Rh2SiBi (Pmc21) by r2SCAN (remark: metallic, and in good metals electrons carry most of the heat) → B/G ratio 2.28, longitudinal speed of sound 4.64 km/s, transverse speed of sound 2.44 km/s, average elastic wave velocity vm 2.73 km/s, Debye temperature 313 K, minimum lattice thermal conductivity 0.78 W/mK
monolayer zirconium disulfide stacked on monolayer MoSeTe by r2SCAN+rVV10 (remark: unreliable, as it has next to no gap) → binding energy between the layers 16.2 meV/Å^2, interface spacing 3.57 Å, interlayer dipole step 0.458 eV
MgHBr (Pbca) by r2SCAN+rVV10 → effective mass of electrons along the crystallographic a axis 0.44 m₀, electron effective mass along b 0.51 m₀, effective mass of electrons along the crystallographic c axis 0.84 m₀
La2GaTe (R-3m) by AM05 → atomic volume 32 Å³/atom
YIr3Ga2 (P6/mmm), (0001) facet, terminated by 3 Ir over YGa2 by r2SCAN → work function Φ 5.3 eV
Tl3MnAl2Te6 (C2/m) by r2SCAN+rVV10 → heat of formation -0.4 eV per atom
CaNiGa2 (Cmcm) by r2SCAN → minimum Ni–Ga interatomic distance 2.44 Å, minimum Ca–Ni interatomic distance 2.85 Å
Ca2Mn2As2N (I4/mmm) by r2SCAN → shear modulus 47.0 GPa, Young modulus 117 GPa, Poisson's ratio (μ) 0.24, density 4.61 g/cm³, inverse volume compressibility 74.2 GPa, universal elastic anisotropy (AU) 0.84
Tb3RhGe3 (C2/m) by r2SCAN → K0 95 GPa
vacancy-ordered double perovskite Cs2TeCl6 by mBJ → orientationally averaged effective hole mass (harmonic average) 3.175 m₀
KSe8 (I4/mmm) by mBEEF → density of states within about 0.2 eV of the Fermi energy 0.563 states/eV per atom
delafossite ScCuO2 (R-3m), -3.6% uniaxial strain along [0001], other dimensions held by r2SCAN → theoretical smallest direct gap 2.532 eV; vs expt.: unstrained ScCuO2 (3-layer polytype, R-3m): optical gap 3.88 eV (powder, UV-vis absorption spectra)
Zr2S (P63/mmc) by r2SCAN → density of states within about 0.2 eV of the Fermi energy 0.386 states/eV per atom, unscreened plasma energy averaged over polarisation directions 2.735 eV, unscreened plasma energy in the basal plane 2.550 eV, c-axis Drude plasma frequency 3.071 eV, ρ0λ averaged over transport directions 26.83 10⁻¹⁶ Ω m², ρλ perpendicular to the c-axis 29.34 10⁻¹⁶ Ω m²
Pb3Ge5 (Amm2), +2.25% biaxial strain in the (010) plane by r2SCAN → lowest q = 0 optical phonon frequency ν_opt (minus sign if imaginary) 26.63 cm^-1
ordered W0.5Mo0.5S2 (P-6m2), point defect Bi_S (next to 3 Mo), 1 in 16 by optB86b-vdW → net μ_spin per cell 0.939 Bohr magnetons, max. atomic spin moment ms 0.158 Bohr magnetons
Hg3CdS4 (Pmn21), Li on Cd's site by DD-RSH-CAM → (-/+) defect level above the top of the valence band 0.49 eV, (-/+) defect level below the bottom of the conduction band 0.63 eV